DFT results

## CuAgIn (space group Ima2, no. 46)
r2SCAN meta-GGA results
remark: metallic, and in good metals electrons carry most of the heat
bulk over shear modulus: 2.91
longitudinal sound speed: 3.84 km/s
transverse sound speed: 1.86 km/s
mean sound speed: 2.09 km/s
Debye temperature: 241 K
minimum lattice thermal conductivity: 0.63 W/(m K)

## 1T-Nb$_{2}$CS$_{2}$
r2SCAN meta-GGA results
resistivity at 300 K: 91 μΩ cm

## La6Pd5Pt (space group Immm)
r2SCAN meta-GGA results
electrons per atom (filled shells, La 5d): 2.1
band centre from the Fermi level (filled shells, La 5d): -2.46 eV
electrons per atom (filled shells, La 4f): 0.2
band centre from the Fermi level (filled shells, La 4f): -2.30 eV
electrons per atom (filled shells, Pd 4d): 9.2
band centre from the Fermi level (filled shells, Pd 4d): -3.28 eV

## Pb$_{2}$NbO$_{2}$(SeO$_{3}$)$_{2}$Cl (space group P2$_{1}$, no. 4)
r2SCAN meta-GGA results
remark: signs depend on the cell's orientation
piezoelectric stress coefficient (e14): 0.20 C/m²
piezoelectric stress coefficient (e16): 0.18 C/m²
piezoelectric stress coefficient (e21): 0.25 C/m²
piezoelectric stress coefficient (e22): 1.03 C/m²
piezoelectric stress coefficient (e23): 0.45 C/m²
piezoelectric stress coefficient (e25): 0.15 C/m²

## CsBO2 (space group R-3c)
r2SCAN meta-GGA results
distance to the next valence band: 0.00 eV

## Zr$_{3}$TiO$_{8}$ (space group P$\bar{4}$3m, no. 215), ε$_{biax}$ = +1.2% in the (001) plane
r2SCAN meta-GGA results
remark: doubtful
hole mass (harmonic mean over directions): 2.737 m_e

## PrAuSn (space group P63mc)
HSEsol results
density of states within about 0.2 eV of the Fermi level: 0.103 states/eV per atom
spin polarisation near the Fermi level: 69.73 %
largest spin moment on one atom: 2.010 μB

## C$_{4}$H$_{14}$Cl$_{2}$NO$_{8}$Sm (space group P2$_{1}$, no. 4)
r2SCAN+rVV10 results
energy of formation: -1.1 eV per atom

## Pd$_{3}$Cu$_{2}$In (space group P$\bar{6}$m2, no. 187)
r2SCAN meta-GGA results
energy of formation: 0.1 eV per atom

## Rh$_{2}$(SO$_{4}$)$_{3}$ (space group R$\bar{3}$, no. 148)
r2SCAN meta-GGA results
mean phonon frequency (Rh): 243 cm-1
mean phonon frequency (S): 677 cm-1
mean phonon frequency (O): 531 cm-1

## Pb$_{6}$SeS$_{5}$ (space group C2/m, no. 12)
r2SCAN+rVV10 results
energy above hull: 3 meV/atom
cohesive energy: 3.73 eV/atom
density: 7.69 g/cm³
formation energy with spin-orbit coupling: -0.550 eV/atom

## SrGe$_{2}$ (space group Pnma, no. 62)
r2SCAN+rVV10 results
volume: 27 Å³ per atom
observed: SrGe2 (P-3m1): volume = 25.11 Å³/atom (diffraction)

## TiFeCo$_{2}$Ir$_{2}$Ga$_{2}$ (space group P$\bar{4}$m2, no. 115), 193Ir Mössbauer spectrum
r2SCAN meta-GGA results
isomer shift against Ir metal (Ir): 0.61 mm/s

## P6$_{4}$22 TaSi$_{2}$(0001) contact to P$\bar{3}$m1 La$_{2}$O$_{3}$(0001)
r2SCAN+rVV10 with HSE06 band edges results
remark: this method failed a lab check: a barrier's change between two metals on one substrate
electron barrier: 1.67 eV
hole barrier: 3.60 eV

## Cr$_{5}$W$_{4}$ (space group P$\bar{3}$m1, no. 164)
r2SCAN meta-GGA results
remark: doubtful: it includes the strain energy of another functional's geometry
energy of formation: 0.2 eV per atom

## RbBiCr$_{4}$O$_{14}$ (space group P2$_{1}$/c, no. 14), $\mathrm{P_{Cr}}$ defect, 4e site (0.23, 0.05, 0.63), in equilibrium with the decomposition products of the host
r2SCAN with HSE06 band edges results
formation energy with Fermi level in mid gap: 1.06 eV

## Cu2CoF6 (space group Cc)
r2SCAN+U results
mean on site force constant (Cu): 239 N/m
mean on site force constant (Co): 196 N/m
mean on site force constant (F): 122 N/m

## TlBaAsS$_{4}$ (space group P2$_{1}$/m, no. 11)
r2SCAN+rVV10 results
mean phonon frequency (Tl): 40 cm-1
mean phonon frequency (Ba): 83 cm-1
mean phonon frequency (As): 226 cm-1
mean phonon frequency (S): 213 cm-1

## Cd$_{7}$S$_{4}$Se$_{3}$ (space group Imm2, no. 44)
r2SCAN+D4 results
energy of formation: -0.8 eV per atom

## CsCo$_{2}$PuCl$_{8}$ (space group R32, no. 155)
r2SCAN+U+rVV10 results
sizes of spin moments (with spin-orbit coupling, Co): 2.55 μB
sizes of spin moments (with spin-orbit coupling, Pu): 4.55 μB
net spin moment (with spin-orbit coupling): 1.12 μB per formula unit

## Ca$_{2}$CoIrN$_{2}$ (space group Pmmm, no. 47)
r2SCAN meta-GGA results
highest NQR line (Co): 2.85 MHz

## Ag$_{2}$LaSbTe$_{3}$S (space group Pm, no. 6), at the lattice parameters of Na$_{2}$LaSbTe$_{3}$S
HSE06 hybrid DFT results
calculated smallest direct gap: 1.508 eV

## MnAu8 (space group I4/mmm)
r2SCAN+rVV10 results
calculated band gap: 0.0 eV

## Rb2GeOSe2 (space group P-1)
r2SCAN+rVV10 results
calculated least direct gap: 2.80 eV

## KSeBr3 (space group P21/m)
r2SCAN+rVV10 results
field gradient Vzz (K): 0.93 ×10²¹ V/m²
field gradient's asymmetry (K): 0.42
quadrupole coupling size (K): 1.36 MHz
highest NQR line (K): 0.698 MHz
field gradient Vzz (Se): -93.4 ×10²¹ V/m²
field gradient's asymmetry (Se): 0.05

## FePd$_{5}$Pt$_{6}$ (space group Immm, no. 71)
r2SCAN meta-GGA results
states at Fermi level with spin-orbit coupling: 1.04 per eV per atom

## Au$_{6}$In$_{2}$Ga (space group P$\bar{3}$m1, no. 164)
r2SCAN meta-GGA results
states at the Fermi level: 0.33 per eV per atom

## CdGaAsO (space group R3m, no. 160)
r2SCAN meta-GGA results
remark: without LO-TO splitting
top optical phonon: 529 cm⁻¹

## LaY$_{3}$In$_{2}$ (space group Pmc2$_{1}$, no. 26)
r2SCAN meta-GGA results
site moments (La): 0.45 μB

## Cu$_{2}$Si$_{2}$As$_{3}$P (space group C2, no. 5), 600 K
r2SCAN meta-GGA results
cubic forces at classical thermal displacements percent of harmonic: 29
four phonon percent of heat carrying phonons scattering: 18
tunnelling percent of conductivity: 3

## HfNbAg (space group P4/nmm, no. 129)
HSE06 hybrid DFT results
lowest optical phonon at the zone centre (negative if imaginary): 65.70 cm⁻¹

## Zn$_{2}$SiO$_{4}$ (space group I$\bar{4}$2d, no. 122), $\mathrm{Nd_{Zn}}$ defect, optimal growth conditions for forming the defect
r2SCAN with HSE06 band edges results
formation energy with Fermi level at valence band top (charge +1): -1.73 eV
formation energy with Fermi level at valence band top (charge 0): 2.94 eV
formation energy with Fermi level at valence band top (charge -1): 8.19 eV